| Crystal | Space group | Case | expt. | Theory | Remark | Result |
|---|---|---|---|---|---|---|
| Heusler TmAu2In | Fm-3m | (111) surface, ending in half a plane of In over Au | - | r2SCAN | - | tensile surface stress averaged over directions 1.3 N/m |
| Rb3IrF7 | Cm | - | - | r2SCAN | - | energy above hull 51 meV/atom; cohesive energy 3.87 eV/atom; density 4.66 g/cm³; formation energy with spin-orbit coupling -2.481 eV/atom; cohesive energy with spin-orbit coupling 3.82 eV/atom |
| NbAgRb2S4 | Fddd | - | volume 29.60 Å³/atom (diffraction) | r2SCAN+rVV10 | - | volume 28.9 Å³/atom |
| GeO | Pca21 | sulfur-for-oxygen substitution | - | r2SCAN+rVV10 with HSE06 band edges | further charges may be stable | transition level above valence band (0/-2) 2.23 eV; transition level below conduction band (0/-2) 0.48 eV |
| WMoRh6 | P-6m2 | - | - | r2SCAN | - | reflectance (450 nm) 71 %; reflectance (550 nm) 67 %; reflectance (633 nm) 65 %; reflectance (650 nm) 65 % |
| BaCoP | Cmce | - | - | r2SCAN | - | mean Bader charge (Ba) 1.23 e; mean Bader charge (Co) -0.13 e; mean Bader charge (P) -1.10 e |
| Dy2B4C | Immm | - | - | r2SCAN | - | bulk modulus 169 GPa |
| InTiSc2N | P4/mmm | - | - | r2SCAN | - | interband ε2 (3 eV) 15; interband ε2 (5 eV) 7.1 |